| compound | space group | case | theory | remark | atomic volume [Å3/atom] | lab value |
|---|---|---|---|---|---|---|
| tetragonal ordered Sn0.25Ge0.5Si0.25Se2 | No. 81 | - | GGA-PBEsol | - | 27.5 | - |
| InPO4 | I-4 | - | r²SCAN | - | 17.3 | InPO4 (Cmcm): volume 11.75 Å³/atom (diffraction) |
| tetragonal Ca2Au3Zn4In | No. 115 | - | r²SCAN | - | 20.4 | - |
| NbO(AsO4) | P4/nmm | - | r²SCAN | - | 13.0 | - |
| rhombohedral Mo2TiTe6 | No. 148 | - | rVV10 | - | 27.0 | - |
| tetragonal HfZr2Ru3 | No. 123 | ε_[001] = -1.5%, uniaxial | OFR2 | - | 16.7 | - |
| tetragonal V5W11 | No. 123 | - | r²SCAN | - | 15.0 | - |
| Wadsley–Roth Nb9VO25 | - | - | r²SCAN | - | 13.6 | - |
| BaPd2As2 | C2/m | at 3 GPa | r²SCAN | - | 20.5 | - |
| (BixTb1−x)2S3 (x = 0.75) | No. 62 | substitutionally disordered alloy | r2SCAN+rVV10 | - | 23.9 | - |
| Tl2PbMgO6 | R3 | - | r²SCAN | - | 13.1 | - |
| monoclinic Ag3BiTe4 | No. 12 | - | r2SCAN+rVV10 | - | 27.2 | - |
| tetragonal TaTiWMo | No. 99 | - | PET-OMat-S (machine-learned potential) | - | 16.5 | - |
| orthorhombic Bi | No. 63 | - | r2SCAN+rVV10 | - | 33.7 | Bi (R-3m): volume 35.07 Å³/atom (78 K, diffraction) |
| tetragonal KTlH2Br4 | No. 97 | - | HSE | - | 29.1 | - |
| tetragonal Sr5GeSi2 | No. 140 | - | r²SCAN | - | 32.5 | - |
| monoclinic NaNiO2 | No. 14 | - | HSE | - | 9.8 | NaNiO2 (C2/m): volume 9.98 Å³/atom (diffraction) |
| tetragonal Ta2V | No. 129 | - | GAM | - | 16.8 | - |
| PbxIn1−xTe (x = 0.233) | No. 225 | substitutionally disordered alloy | r2SCAN+rVV10 | - | 30.7 | - |
| tetragonal WGe2 | No. 139 | (110) in-plane biaxial strain of +2.4% | GGA-PBEsol | - | 15.5 | - |
| tetragonal VCrPd4 | No. 123 | - | r²SCAN | - | 14.4 | - |
| monoclinic Ba3Pd4Zn2 | No. 12 | - | r²SCAN | - | 25.2 | - |
| monoclinic PdTe5 | No. 12 | - | r²SCAN | doubtful: it relaxed to a cell whose proportions differ from the given one's by over 8% | 29.9 | - |
| orthorhombic ordered Rb0.25Na0.5Li0.25H | No. 63 | - | r²SCAN | - | 15.6 | - |
| cubic Ac(BH4)3 | No. 226 | - | r²SCAN | - | 13.7 | - |
| triclinic Ag4RuO5 | No. 2 | - | r²SCAN | - | 13.8 | - |
| orthorhombic Ba2MoO4 | No. 71 | - | r2SCAN+U | - | 15.8 | - |
| ZrTiGe2O8 | I-4m2 | 1 + 1 superlattice | GGA-PBEsol | - | 11.1 | - |
| hexagonal Pt2Cu3 | No. 194 | - | r²SCAN | - | 13.3 | - |
| orthorhombic Cs2NbNiS4 | No. 70 | - | r2SCAN+rVV10 | - | 29.8 | - |
| monoclinic Pb2O3 | No. 14 | - | AM05 | - | 15.7 | volume 15.28 Å³/atom (diffraction) |
| DyRuAsO | P4/nmm | - | r²SCAN | - | 16.2 | volume 16.20 Å³/atom (295 K, diffraction) |